Computed values

HgIn2Se4 in #227
functional: a Pourbaix diagram (r²SCAN+rVV10, with tabulated energies of ions and oxides)
worst-case fractional loss of atoms except O and H by dissolution or volatilisation at pH 1 for potentials from −0.7 to 0.7 V: 86 %
volume ratio of oxygen-containing solid products to the parent phase at its least stable potential between −0.7 and 0.7 V at pH 1: 0.0
maximum Pourbaix decomposition energy at pH 1 from −0.7 to 0.7 V: 0.59 eV atom⁻¹